{"formula": "YbAgMo2O8", "sg": "I-4", "xc": "r²SCAN", "effective density of valence states at 300 K [per cm³]": 1.1e+21, "distance to the next valence band of its spin [eV]": 0.01, "distance to the valence top of the other spin [eV]": 0.05}
{"formula": "NbNi4Ga", "sg": "C2/m", "xc": "HSE06", "remark": "doubtful: it relaxed to a cell whose proportions differ from the given one's by over 8%", "lowest optical phonon at the zone centre (negative if imaginary) [cm⁻¹]": 105.0}
{"formula": "BaN3Cl", "sg": "No. 11", "xc": "B1WC", "calculated widest gap near the Fermi level [eV]": 5.411, "calculated gap between filled and empty levels [eV]": 5.411}
{"formula": "CoIrSn4", "sg": "No. 123", "xc": "r²SCAN", "field gradient Vzz (Co) [×10²¹ V/m²]": -0.87, "field gradient's asymmetry (Co)": 0.00, "quadrupole coupling size (Co) [MHz]": 8.83, "highest NQR line (Co) [MHz]": 1.89, "field gradient Vzz (Sn) [×10²¹ V/m²]": 2.79, "field gradient's asymmetry (Sn)": 0.63}
{"formula": "rhombohedral LaAlO3", "case": "interstitial Na (Na(i)) diffusion, charge state +1", "xc": "HSE06", "migration barrier (in all three dimensions) [eV]": 1.11}
{"formula": "Ga5N2As2Sb", "sg": "No. 8", "xc": "PET-OMAD-S (machine-learned potential)", "volume [Å³/atom]": 18.2}
{"formula": "LiTi3N4", "sg": "Cmmm", "xc": "a learned potential, at 300 K with vibrations, on a structure that the potential relaxed and DFT didn't", "volume at 300 K with vibrations by a learned potential [Å³ per atom]": 9.31}
{"formula": "rutile SnO2", "sg": "No. 136", "xc": "the Bethe-Salpeter equation (on r2SCAN's bands)", "binding energy of the lowest singlet exciton by the Bethe-Salpeter equation [eV]": 0.180, "height of the lowest singlet exciton above the lowest triplet [meV]": 11.8, "separation of the lowest singlet from the first that isn't dark [meV]": 180, "expt.": "exciton binding energy = 0.033 eV (rutile, single crystal, 1.3 K, Rydberg of series n = 2 to 5, exciton absorption series)"}
{"formula": "Ba2YMoO6", "sg": "I4/mmm", "xc": "r2SCAN+U shifted to the HSE06 gap", "refractive index at long wavelengths": 2.18, "electronic permittivity": 4.75, "refractive index at 589 nm": 2.27, "birefringence at long wavelengths": 0.065, "birefringence at 589 nm": 0.066, "onset of direct absorption at 1 per μm [eV]": 2.86}
{"formula": "GaAl4As2N3", "sg": "C2", "case": "on the lattice of GaAl4P2N3", "xc": "HISS+SOC", "calculated smallest direct gap [eV]": 2.559}
{"formula": "Th2NpN5", "sg": "C2/c", "xc": "r²SCAN", "energy above hull [meV/atom]": 65, "cohesive energy [eV/atom]": 6.59, "density [g/cm³]": 10.38, "formation energy with spin-orbit coupling [eV/atom]": -1.600}
{"formula": "CdZn4Se5", "sg": "R3m", "case": "In on Cd's site", "xc": "r2SCAN with HSE06 band edges", "transition level above valence band (+1/0) [eV]": 1.89, "transition level below conduction band (+1/0) [eV]": 0.02}
{"formula": "Tl4ZrS4", "sg": "P-1", "xc": "r2SCAN+rVV10 shifted to the HSE06 gap", "refractive index at long wavelengths": 3.05, "electronic permittivity": 9.28, "refractive index at 589 nm": 3.59, "birefringence at long wavelengths": 0.070, "birefringence at 589 nm": 0.109, "onset of direct absorption at 1 per μm [eV]": 2.31}
{"formula": "ordered CdSe0.5Te0.5", "sg": "No. 160", "case": "+2% strain along the [0001] axis, no transverse cell relaxation", "xc": "r²SCAN", "calculated band gap [eV]": 0.55}
{"formula": "MnRh4Ga3", "sg": "No. 47", "xc": "r²SCAN", "unscreened plasma energy of free electrons [eV]": 3.84, "least unscreened plasma energy over polarisations [eV]": 3.58, "lowest plasmon [eV]": 18.89, "sunlight absorbed by an opaque piece [%]": 48, "daylight through a 10 nm film [%]": 26, "width of hyperbolic range [eV]": 0.00}
{"formula": "C10H11Br3N4NiO", "sg": "No. 2", "xc": "HSE06", "calculated band gap [eV]": 3.69}
{"formula": "Na2Zn3(SeO3)4", "sg": "No. 15", "xc": "r²SCAN", "field gradient Vzz (Na) [×10²¹ V/m²]": -0.48, "field gradient's asymmetry (Na)": 0.91, "quadrupole coupling size (Na) [MHz]": 1.20, "highest NQR line (Na) [MHz]": 0.678}
{"formula": "HfPt3", "sg": "No. 221", "case": "in the CrPt3 lattice", "xc": "r²SCAN", "Poisson's ratio (Hill average)": 0.308, "longitudinal speed of sound in a polycrystal [km/s]": 5.248, "transverse speed of sound in a polycrystal [km/s]": 2.766, "elastic Debye temperature [K]": 375.1}
{"formula": "Pt6ZnGa8", "sg": "No. 148", "xc": "r²SCAN", "electrons per atom (filled shells, Ga 4p)": 2.1, "band centre from the Fermi level (filled shells, Ga 4p) [eV]": -4.34}
{"formula": "AgSnTeS4", "sg": "No. 74", "xc": "r²SCAN", "remark": "has imaginary modes; without LO-TO splitting", "highest zone-center phonon frequency [cm-1]": 290}
{"formula": "V2Ni3Ir4", "sg": "C2/m", "xc": "r²SCAN", "states at Fermi level with spin-orbit coupling [per eV per atom]": 0.97, "cohesive energy with spin-orbit coupling [eV/atom]": 5.72}
{"formula": "Mg(0001) grown on hexagonal MoS2(0001)", "xc": "r2SCAN+rVV10", "shortest distance across [Å]": 2.63, "interface dipole [eV]": -0.894}
{"formula": "BaZrWO6", "sg": "No. 163", "case": "free carriers (electrons)", "xc": "r2SCAN + SOC", "Seebeck coefficient at 300 K (doping 1e+18 per cm³) [μV/K]": -718, "Seebeck coefficient at 300 K (doping 1e+19 per cm³) [μV/K]": -520, "Seebeck coefficient at 300 K (doping 1e+20 per cm³) [μV/K]": -322, "Seebeck coefficient at 300 K (doping 1e+21 per cm³) [μV/K]": -127}
{"formula": "Ga2TeS", "sg": "P4/mmm", "xc": "r²SCAN", "lattice constant a [Å]": 3.945, "lattice constant c [Å]": 5.591, "density [g/cm³]": 5.708, "mean distance to the nearest neighbour [Å]": 2.789}
{"formula": "MgSnAsP", "sg": "No. 24", "xc": "r2SCANh", "volume [Å³/atom]": 26.1}
{"formula": "Tb3WB7", "sg": "Cmcm", "case": "holes", "xc": "r2SCAN + SOC", "remark": "The undoped crystal's own electrons and holes change the coefficient by 10 μV/K or more up to 10²¹ per cm³ at 300 K, up to 10²¹ at 600 K and up to 10²¹ at 900 K, and the second set's often at heavier doping and lower temperature too. Those values, of which some even have their sign reversed, hang on the overlap, and on giving electrons and holes the same relaxation time. r2SCAN can close a real gap. In the DFT code and without spin-orbit coupling, HSE06 gives these bands no gap", "highest power factor over relaxation time (300 K) [×10¹⁰ W/(m K² s)]": 16, "highest power factor over relaxation time (600 K) [×10¹⁰ W/(m K² s)]": 12, "highest power factor over relaxation time (900 K) [×10¹⁰ W/(m K² s)]": 5.0}
{"formula": "NaCdZr2F11", "sg": "No. 12", "xc": "r²SCAN", "mean Bader charge (Na) [e]": 0.92, "mean Bader charge (Cd) [e]": 1.57, "mean Bader charge (Zr) [e]": 2.90, "mean Bader charge (F) [e]": -0.75}
{"formula": "cubic In2O3", "case": "ε_biax = +1.2% in the (001) plane", "xc": "HSE12s", "calculated band gap [eV]": 2.82, "expt.": "unstrained In2O3 (cubic bixbyite, Ia-3): band gap = 2.9 eV"}
{"formula": "ZrFeCo", "sg": "No. 74", "case": "(121) surface", "xc": "r²SCAN", "surface energy [J/m2]": 2.26}
{"formula": "ZrB2(11-20)/t-ZrO2(001) stack", "xc": "r2SCAN+rVV10 with HSE06 band edges", "remark": "this method failed a lab check: a barrier's change between two metals on one substrate", "electron barrier [eV]": 1.68, "hole barrier [eV]": 4.02}
{"formula": "Sn2GeTe3", "sg": "No. 144", "xc": "phonons at Γ and the response to a field (r2SCAN)", "static permittivity, as AMSET was given it": 84.4, "polar phonon's effective energy [meV]": 16}
{"formula": "MgZn3Cd2S2Se4", "sg": "No. 8", "xc": "r²SCAN", "hole mass (harmonic mean over directions) [m_e]": 0.409}